tetragonal LaMg$_{4}$Pt$_{2}$ [P4$_{2}$/mnm, #136] by r²SCAN -> ΔE$_{f}$ -0.8 eV atom⁻¹
Ag3SF [R3], holes by r2SCAN + spin-orbit coupling (remark: The undoped crystal's own electrons and holes change the coefficient by 10 μV/K or more up to 10¹⁸ per cm³ at 600 K and up to 10¹⁹ at 900 K, and the second set's often at heavier doping and lower temperature too. Those values, of which some even have their sign reversed, hang on the gap, and on giving electrons and holes the same relaxation time. r2SCAN usually makes a gap too narrow. HSE06 gives these bands a gap of 1.43 eV) -> thermoelectric power at 600 K and a carrier density of 1e+18 cm⁻³ 642 μV K⁻¹, thermoelectric power at 600 K and a carrier density of 1e+19 cm⁻³ 531 μV K⁻¹, thermoelectric power at 600 K and a carrier density of 1e+20 cm⁻³ 335 μV K⁻¹, thermoelectric power at 600 K and a carrier density of 1e+21 cm⁻³ 155 μV K⁻¹
eta-Ti$_{3}$N$_{2}$, at 20 GPa by MACE-MPA-0 (machine-learned potential) -> min. optical phonon freq. at Γ (imag. as negative) 182.9 1/cm
tetragonal BaFe$_{2}$P$_{4}$ [I4/mmm, #139] by r²SCAN -> electric field gradient V$_{zz}$ at P -7.83 ×10²¹ V/m², asymmetry parameter η of the P EFG tensor 0.97
wurtzstannite Cu$_{2}$MnGeS$_{4}$ by r²SCAN -> F$_{vib}$(50 K) 38 meV/atom, F$_{vib}$(100 K) 35 meV/atom, F$_{vib}$(200 K) 18 meV/atom, F$_{vib}$(298 K) -9 meV/atom, F$_{vib}$(600 K) -132 meV/atom, F$_{vib}$(1000 K) -355 meV/atom
orthorhombic Ga$_{2}$SnO$_{4}$ [Ama2, #40] by r²SCAN -> P$_{s}$ 102 μC/cm², upper limit of the energy barrier to polarisation reversal 180 meV/atom, upper bound on the polar well depth 180 meV/atom, upper bound on the ideal switching field 57.7 MV/cm, energy of the nonpolar reference structure relative to the polar phase 180 meV/atom
orthorhombic La$_{3}$Mn$_{2}$N$_{5}$ [Immm, #71] by HSE -> E$_{g}$ (HSE06) 0.49 eV
ScMgZn11 [C2/m] by r²SCAN -> lightness (L*) 86, a* -1, b* value -1, C* 1
cubic calcium fluoride [Fm-3m, #225], Y incorporated on the Ca sublattice (Y$_{\mathrm{Ca}}$) by HSE -> total magnetisation (charge state +1) 0 μ_B
monoclinic Ag$_{2}$CdSiTe$_{2}$Se$_{2}$ [C2, #5] by GW (G0W0@r2SCAN) -> calculated electronic band gap 1.4 eV
tetragonal CsF$_{2}$ [I4/mmm, #139] by r²SCAN -> Cs c-axis RMS displacement at 298 K 0.164 Å, square root of the mean-square displacement (MSD) of Cs along an axis normal to c at 298 K 0.154 Å, F c-axis RMS displacement at 298 K 0.164 Å, square root of the mean-square displacement (MSD) of F along an axis normal to c at 298 K 0.202 Å
orthorhombic C$_{5}$H$_{9}$N$_{2}$O$_{8}$Tb [C222$_{1}$, #20] by r2SCAN+rVV10 and r2SCAN -> centre wavenumber of the strongest Raman band 142 1/cm, percentage of the total Raman spectral area in the strongest line 6, scattering efficiency of the strongest Raman line 37 ×10⁻⁹ per cm per sr, combined scattering efficiency of all Raman-active modes 600 ×10⁻⁹ per cm per sr, average electronic dielectric constant 2.48
tetragonal CaPdAu$_{5}$ [I-4m2, #119] by r²SCAN -> free-carrier plasma frequency 5.05 eV, square root of the mean-square Fermi velocity 8.12 ×10⁵ m/s, ρ$_{0λ}$ product 16.6 ×10⁻¹⁶ Ω m², minimum plasma energy ħω_p 3.98 eV, largest principal plasma frequency 5.50 eV, ρλ product along the best axis 14.2 ×10⁻¹⁶ Ω m²
Cu2SiS3 [Imm2] by r²SCAN -> E$_{hull}$ 17 meV/atom, E$_{coh}$ per atom 4.09 eV atom⁻¹, density 3.99 g cm⁻³ [experimental value: Cu2SiS3 (tetragonal): density 3.63 g/cm³ (300 K, low-temperature allotrope)]
tetragonal TaNb$_{2}$In [P4$_{2}$/mmc, #131] by r²SCAN -> density 10.71 g cm⁻³, E$_{hull}$ (compound itself excluded from the hull) 58 meV/atom, E$_{coh}$ per atom 5.82 eV atom⁻¹, DOS at the Fermi level 1.36 per eV per atom
hexagonal Ti$_{4}$InSn [P-6m2, #187] by DFT-LDA -> calculated electronic band gap 0.0 eV
W2NiP3 [C2/m] by r²SCAN -> C$_{11}$ 400 GPa, C$_{12}$ 141 GPa, C$_{13}$ 133 GPa, C$_{22}$ 280 GPa, C$_{23}$ 164 GPa, C$_{33}$ 411 GPa
LaGaGe [P6/mmm] by GGA-PBEsol -> ΔE$_{f}$ -0.8 eV atom⁻¹
Cs2PoI6 [Fm-3m] by r2SCAN shifted to the HSE06 gap + spin-orbit coupling -> 589 nm absorption coefficient due to k-conserving transitions 33 per μm, photovoltaic efficiency limit of a 0.5 μm film from direct optical transitions 29.0 %
orthorhombic Ca$_{2}$ZnP$_{2}$ [Cmc2$_{1}$, #36] by r²SCAN -> root-mean-square displacement of Ca along one axis at 0 K 0.052 Å, root-mean-square displacement of Zn along one axis at 0 K 0.047 Å, root-mean-square displacement of P along one axis at 0 K 0.051 Å
trigonal Cs$_{2}$NaVH$_{6}$ [P-3m1, #164] by r²SCAN -> electric field gradient V$_{zz}$ at H 0.50 ×10²¹ V/m², asymmetry parameter η of the H EFG tensor 0.03, H quadrupolar coupling constant C$_{Q}$ (absolute value) 0.034 MHz, highest H NQR frequency 0.026 MHz
orthorhombic ZrMoGa [Imma, #74] by r²SCAN -> 4p-projected electron count per Ga site in the occupied bands 2.3, occupied Ga 4p band centre relative to E$_{F}$ -3.03 eV
half-Heusler TiNiSb by BEEF-vdW -> lattice constant a 5.975 Å [experimental value: a = 5.878 Å (diffraction)]
orthorhombic Ca$_{2}$SnBi$_{5}$ [Imm2, #44] by r2SCAN+rVV10 -> total DOS at the Fermi energy calculated with SOC 0.45 per eV per atom